Computed values

[r²SCAN] BaZnH4 [No. 11]: ρ = 4.09 g/cm3, E_coh = 2.57 eV atom⁻¹
[r²SCAN] K2Zn3O4 [No. 15]: magnetic moment per atom = 0.0 μ_B/atom
[HSE06@PBE] hexagonal Na3Sb [P63/mmc]: calculated bandgap energy = 1.0 eV; vs experiment: band gap 1.1 eV (hexagonal, n-type photocathode)
[rev-vdW-DF2] Zr2Te3I [No. 6]: magnetic moment per atom = 0.0 μ_B/atom
[r²SCAN] B2O3 [R3m]: calculated minimum vertical gap between the valence and conduction bands = 7.25 eV
[r²SCAN] NiAs-type TiS: cell volume per atom = 15 Å³ per atom; vs experiment: volume 15.18 Å³/atom (diffraction)
[r²SCAN] AuCu3-type Pt3Y: ΔEf = -1.1 eV atom⁻¹; vs experiment: formation enthalpy -347.6 kJ/mol (direct synthesis calorimetry)
[GGA-PBEsol] antifluorite Na2Se, P = 1 GPa (remark: doubtful): hole effective mass (harmonic mean over directions) = 0.729 m_0